{"formula": "Sc2TaCu2P4", "sg": "No. 164", "xc": "r2SCAN", "ΔEf [eV atom⁻¹]": -0.96}
{"formula": "3C-silicon carbide", "case": "under uniaxial strain of +1% in the [110] direction", "measured": "unstrained SiC (3C, F-43m): hole mass 0.45 m_e", "xc": "PBE+D3(BJ)", "mh* (harmonic average over directions) [m_0]": 0.508, "energy relative to the unstrained structure [meV atom⁻¹]": 1.487, "longitudinal stress in uniaxial tension (+) or compression (−) [GPa]": 4.620}
{"formula": "NH4ClO3", "sg": "No. 160", "measured": "density 1.91 g/cm³ (trigonal)", "xc": "r2SCAN+D4", "density [g/cm^3]": 1.99, "E_hull (compound itself excluded from the hull) [meV atom⁻¹]": 376}
{"formula": "hexagonal close-packed osmium", "xc": "PBE", "remark": "without LO-TO splitting", "highest-frequency Γ mode without LO–TO splitting [cm⁻¹]": 211}
{"formula": "Ba4PtHg3", "sg": "No. 229", "xc": "PBEsol", "net magnetic moment μ [Bohr magnetons per atom]": 0.00}
{"formula": "(100) Si2CGe surface", "sg": "No. 31", "case": "film thickness 6.7 Å", "xc": "LDA", "γ_surf [J/m2]": 1.36}
{"formula": "NaBi2O2Cl3", "sg": "I4/mmm", "xc": "r2SCAN", "ε_inf": 4.41, "lowest zone-center optical phonon frequency [cm⁻¹]": 29, "top of the phonon spectrum at Γ with the LO–TO correction applied [cm⁻¹]": 538}
{"formula": "PaSbO4", "sg": "No. 15", "xc": "r2SCAN", "cell volume per atom [Å3/atom]": 16.4}
{"formula": "Tl2Pt3S4", "sg": "No. 10", "xc": "HSE06", "calculated Eg^dir [eV]": 0.81}
{"formula": "Ti4H5", "sg": "No. 166", "xc": "r2SCAN", "largest local moment [Bohr magnetons]": 0.28, "saturation magnetisation μ_0M_s [T]": 0.11, "absolute DOS spin polarization at EF [%]": 3, "min(E_non-FM) − EFM [meV per magnetic atom]": 2}
{"formula": "SnSe with Na impurities at 10^18.55 cm⁻³, grown at 300 °C under conditions corresponding to 1 on a scale from anion-poor (0) to anion-rich (1)", "xc": "HSE (33% exact exchange)", "acceptor ionisation energy [eV]": 0.00300}
{"formula": "KY2CuS4", "sg": "No. 63", "measured": "volume 22.50 Å³/atom (diffraction)", "xc": "PBE", "cell volume per atom [Å3/atom]": 23.0}
{"formula": "KInSe2", "sg": "No. 140", "xc": "r2SCAN+rVV10", "density [g/cm^3]": 4.65, "E_hull (compound itself excluded from the hull) [meV atom⁻¹]": -86, "atomisation energy per atom [eV atom⁻¹]": 3.35}
{"formula": "TaSeS", "sg": "No. 186", "xc": "r2SCAN", "minimum principal-axis plasma energy ħω_p,min [eV]": 0.80, "plasmonic quality factor −ε1/ε2 at 633 nm": 0.00}
{"formula": "NiMnO(PO4)", "sg": "No. 15", "xc": "r2SCAN+U", "density [g/cm^3]": 4.31}
{"formula": "CSi3", "sg": "P-4m2", "case": "at 3 GPa", "xc": "GFN1-xTB (tight binding)", "cell volume per atom [Å3/atom]": 15.7}